| formula | space group | measured | functional | result |
|---|---|---|---|---|
| orthorhombic IrNi₃Pd₂ | Amm2 | - | PBEsol+DMFT | electronic heat capacity coefficient γ 48.816 mJ/(mol K²) |
| La5RuBi2 | Pnma | - | r²SCAN+rVV10 | energy above hull 0.0 meV/atom; cohesive energy 4.94 eV/atom; states at Fermi level 0.88 per eV per atom; unenhanced Sommerfeld coefficient 16.56 mJ/(mol K²); density 7.94 g/cm³; formation energy with spin-orbit coupling -0.813 eV/atom |
| Ba3MgIr2O9 | P63/mmc | - | r2SCAN | vibrational entropy (50 K) 32 J/(mol K); vibrational entropy (100 K) 105 J/(mol K); vibrational entropy (200 K) 243 J/(mol K); vibrational entropy (298 K) 356 J/(mol K); vibrational entropy (600 K) 590 J/(mol K); vibrational entropy (1000 K) 772 J/(mol K) |
| trigonal Cr₂GeTe₆ | P-31m | - | r²SCAN+rVV10 | energy above hull 62 meV/atom; cohesive energy 3.19 eV/atom; states at Fermi level 0.47 per eV per atom; unenhanced Sommerfeld coefficient 9.90 mJ/(mol K²); density 6.60 g/cm³; formation energy with spin-orbit coupling -0.239 eV/atom |
| IrPd2Zn4 | I4/mmm | - | r2SCAN | energy above hull 26 meV/atom; cohesive energy 3.47 eV/atom; states at Fermi level 0.26 per eV per atom; unenhanced Sommerfeld coefficient 4.27 mJ/(mol K²); density 10.43 g/cm³; formation energy with spin-orbit coupling -0.437 eV/atom |
| chalcopyrite CuInS2 | I-42d | volume = 21.20 Å³/atom (diffraction), density = 4.74 g/cm³ (roquesite, X-ray density), bulk modulus = 71.1 GPa (chalcopyrite) | r2SCAN | volume at 300 K 21.43 Å³/atom; density at 300 K 4.70 g/cm³; static bulk modulus 74 GPa; bulk modulus at 0 K 72 GPa; bulk modulus at 300 K 70 GPa; heat capacity at constant pressure at 300 K 92.4 J/(mol K) |
| rhombohedral Ta₂BeCo₃ | R-3m | - | PBEsol+DMFT | electronic heat capacity coefficient γ 13.482 mJ/(mol K²) |